Reported measurements

compound	volume of the unit cell (measured) [Å³]
YCuAl (hexagonal ZrNiAl type, P-62m, Z = 3, 300 K, powder XRD)	174
NbAs (NbAs type, I41md, Z = 4)	139
InSe (gamma polytype, rhombohedral, R3m, hexagonal axes, 12 atoms per cell, X-ray diffraction)	346
GaIr (Pm-3m, Z = 1, diffraction)	27
Rb2Sn2O3 (R-3m, hexagonal axes, 21 atoms per cell, diffraction)	484
ZnBr2 (C19, R-3m, hexagonal axes, 9 atoms per cell)	251
CaMnBi2 (P4/nmm, 8 atoms per cell, diffraction)	224
GdGaTeO6 (rosiaite-type superstructure, P-31c, 18 atoms per cell, powder XRD)	224
PrH2 (fluorite, Fm-3m, Z = 4, 298 K)	167
Rb5Au3O2 (Pbam, Z = 2, diffraction)	598
FeS (mackinawite, P4/nmm, 4 atoms per cell, listed as Fe(1+x)S)	68
Ca2Co2O5 (Pbcm, 72 atoms per cell, 100 K, diffraction)	860
K2PtCl6 (Fm-3m, Z = 4, 295 K, diffraction)	928
CeHg3 (Mg3Cd type, P63/mmc, 8 atoms per cell)	196
TaSe2 (P-3m1, 3 atoms per cell, powder XRD)	66
Ba3In2O5F2 (I4/mmm, Z = 2, joint powder X-ray and neutron refinement)	399